{"formula": "sphalerite (zinc(II) sulfide)", "case": "Ta_Zn center, 1 in 27", "measured": "undoped ZnS (sphalerite, F-43m): band gap 3.6 eV (at Γ)", "xc": "GGA-PBEsol", "remark": "doubtful: the moment doesn't fit the electron count, so bands are partly filled on this k-mesh", "calculated largest gap near EF [eV]": 1.676, "calculated electronic gap between occupied and empty levels [eV]": 0.000}
{"formula": "BiAlMg2O6", "sg": "R3", "case": "In_Al center, 1 in 4", "xc": "LDA", "calculated largest gap near EF [eV]": 2.672, "calculated electronic gap between occupied and empty levels [eV]": 1.514}
{"formula": "chalcopyrite AgAlS2", "sg": "I-42d", "measured": "band gap 3.13 eV (chalcopyrite)", "xc": "DD-RSH-CAM", "calculated largest gap near EF [eV]": 3.782, "calculated electronic gap between occupied and empty levels [eV]": 3.782}
{"formula": "IrKS2", "sg": "R3m", "case": "Sb_S center (site 1 of 2), 1 in 14", "xc": "rev-vdW-DF2", "calculated largest gap near EF [eV]": 1.041, "calculated electronic gap between occupied and empty levels [eV]": 0.000}
{"formula": "MgAl4O7", "sg": "C2/c", "case": "neutral Mg interstitial, 48-atom cell", "xc": "rMGGAC", "calculated largest gap near EF [eV]": 3.614, "calculated electronic gap between occupied and empty levels [eV]": 1.876}
{"formula": "CuBaAs", "sg": "P2_13", "case": "La_Ba center, 1 in 16", "xc": "LDA", "calculated largest gap near EF [eV]": 0.595, "calculated electronic gap between occupied and empty levels [eV]": 0.000}
{"formula": "triclinic bismuth tantalate", "case": "Ni_Ta center (site 1 of 2), 1 in 4", "measured": "undoped BiTaO4 (P-1): band gap 2.77 eV (powder, UV-visible diffuse reflectance)", "xc": "r2SCAN+rVV10", "calculated largest gap near EF [eV]": 2.012, "calculated electronic gap between occupied and empty levels [eV]": 0.237}
{"formula": "SnPbAg2Cl6", "sg": "R3", "case": "Zn_Ag center (site 2 of 2), 12.5% Zn", "xc": "LDA", "calculated largest gap near EF [eV]": 2.239, "calculated electronic gap between occupied and empty levels [eV]": 0.000}
{"formula": "Cu3PSe4 (copper selenophosphate)", "sg": "I-42m", "measured": "Cu3PSe4 (Pmn21): band gap 1.35 eV (optical band gap)", "xc": "r²SCAN", "calculated largest gap near EF [eV]": 0.278, "calculated electronic gap between occupied and empty levels [eV]": 0.278}
{"formula": "Ag2BaSiSe2Te2", "sg": "C2", "case": "Bi_Se center, 1 in 8", "xc": "HSE", "calculated largest gap near EF [eV]": 0.779, "calculated electronic gap between occupied and empty levels [eV]": 0.000}
{"formula": "Cd2SSe", "sg": "P-4m2", "case": "P substituting for Se, 1 in 8", "xc": "HSE", "remark": "doubtful: the cells may be in different spin or electronic states, so their differences needn't come from the stated change", "calculated largest gap near EF [eV]": 1.125}
{"formula": "benitoite-type BaSi4O9", "case": "Pb_Si center (4-fold site), 1 in 8", "xc": "GGA-PBEsol", "remark": "doubtful", "calculated largest gap near EF [eV]": 2.262}
{"formula": "ordered Cd0.5Zn0.5S0.625Te0.375", "sg": "P3m1", "xc": "HISS", "calculated largest gap near EF [eV]": 0.945, "calculated electronic gap between occupied and empty levels [eV]": 0.945}
{"formula": "ordered ZnS0.25Te0.75", "sg": "Amm2", "xc": "DD-RSH-CAM", "calculated largest gap near EF [eV]": 1.699, "calculated electronic gap between occupied and empty levels [eV]": 1.699}
{"formula": "AlYGe2O7", "sg": "C2", "case": "Ge_i^{×} center, 33-atom cell", "xc": "r2SCANh", "calculated largest gap near EF [eV]": 3.228, "calculated electronic gap between occupied and empty levels [eV]": 3.228}
{"formula": "SnPb5S5Se", "sg": "P3m1", "case": "Te_Se center, 1 in 4", "xc": "HSE", "calculated largest gap near EF [eV]": 0.657, "calculated electronic gap between occupied and empty levels [eV]": 0.657}